At the r2SCAN level, hcp La [P6₃/mmc] shows an atomic volume of 37.9 Å3/atom. Experimentally, La (Fm-3m) has a volume of 37.30 Å³/atom (diffraction). At the r2SCAN level, Ni₃CuAlSi₃ [Pmm2] shows an atomic volume of 11.8 Å3/atom. At the r2SCAN+rVV10 level, Hg₃Se₂Cl₂ [I2₁3] shows an atomic volume of 26.5 Å3/atom. Experiment gives it a volume of 26.56 Å³/atom (diffraction). At the r2SCAN level, CaPdH₂ [P4/mmm] shows an atomic volume of 12.1 Å3/atom.